Al$_2$Be$_3$ZnAg$_2$Te$_8$ (P$\bar{4}$); r2SCAN+rVV10; shear modulus μ: 26 GPa; modulus of elasticity in tension: 67 GPa
BiTl (P3m1); r2SCAN+rVV10; shear modulus μ: 7 GPa; modulus of elasticity in tension: 20 GPa
lead chloride (Fm$\bar{3}$m); r2SCAN+rVV10; shear modulus μ: 13 GPa; modulus of elasticity in tension: 36 GPa; vs measured: PbCl2 (orthorhombic, Pnma): shear modulus = 10.24 GPa (single crystal, 298 K, isotropic Hill average from single-crystal elastic constants, Brillouin scattering)
Y3HfZn10 (Immm); r2SCAN; shear modulus μ: 42 GPa; modulus of elasticity in tension: 107 GPa
NbWS4 (Pm); r2SCAN+rVV10; shear modulus μ: 37.8 GPa; modulus of elasticity in tension: 93.0 GPa; Poisson's ratio: 0.23; calculated density: 6.00 g/cm3; K: 42.1 GPa; elastic anisotropy (universal index): 5.5
LiKGeF$_6$ (P312); r2SCAN+rVV10; shear modulus μ: 17 GPa; modulus of elasticity in tension: 44 GPa
MnFeO(BO3) (Pnma); r2SCAN+U; shear modulus μ: 58.7 GPa; modulus of elasticity in tension: 156 GPa; Poisson's ratio: 0.33; calculated density: 4.32 g/cm3; K: 150 GPa; elastic anisotropy (universal index): 0.53
Al$_2$Ir (Cmcm); r2SCAN; shear modulus μ: 98.5 GPa; modulus of elasticity in tension: 250 GPa; Poisson's ratio: 0.27; calculated density: 9.03 g/cm3; K: 182 GPa; elastic anisotropy (universal index): 0.23
HgBa$_4$Si (P2$_1$/m); r2SCAN; shear modulus μ: 9 GPa; modulus of elasticity in tension: 23 GPa
α-manganese arsenide (P6$_3$/mmc); r2SCAN; shear modulus μ: 44.5 GPa; modulus of elasticity in tension: 110 GPa; Poisson's ratio: 0.24; calculated density: 6.22 g/cm3; K: 69.6 GPa; elastic anisotropy (universal index): 0.33; vs measured: density = 6.2 g/cm³ (hexagonal, X-ray diffraction), bulk modulus = 28.8 GPa (single crystal, Reuss value from compliances measured by Dörfler and Bärner)
La6Ti3S14 (P3); r2SCAN; shear modulus μ: 28.7 GPa; modulus of elasticity in tension: 74.7 GPa; Poisson's ratio: 0.30; calculated density: 4.31 g/cm3; K: 62.5 GPa; elastic anisotropy (universal index): 0.38
Ag$_3$Zr (Pmmn); r2SCAN; shear modulus μ: 37.6 GPa; modulus of elasticity in tension: 102 GPa; Poisson's ratio: 0.36; calculated density: 9.43 g/cm3; K: 120 GPa; elastic anisotropy (universal index): 0.58
Au$_2$CaGe$_2$ (I4/mmm); r2SCAN; shear modulus μ: 18.9 GPa; modulus of elasticity in tension: 52.9 GPa; Poisson's ratio: 0.40; calculated density: 9.41 g/cm3; K: 84.0 GPa; elastic anisotropy (universal index): 3.1; vs measured: density = 9.58 g/cm³ (ThCr2Si2 type, X-ray density, X-ray diffraction)
K2Mo3O10 (C2/c); r2SCAN; shear modulus μ: 10.2 GPa; modulus of elasticity in tension: 26.8 GPa; Poisson's ratio: 0.32; calculated density: 3.58 g/cm3; K: 23.8 GPa; elastic anisotropy (universal index): 1.5; vs measured: density = 3.64 g/cm³ (single crystal, X-ray density, X-ray diffraction)
K3Cu3SeS2 (Cmcm); r2SCAN+rVV10; shear modulus μ: 30 GPa; modulus of elasticity in tension: 73 GPa
Co$_2$ScP$_2$ (I4/mmm); r2SCAN; shear modulus μ: 106 GPa; modulus of elasticity in tension: 264 GPa; Poisson's ratio: 0.25; calculated density: 5.89 g/cm3; K: 177 GPa; elastic anisotropy (universal index): 0.05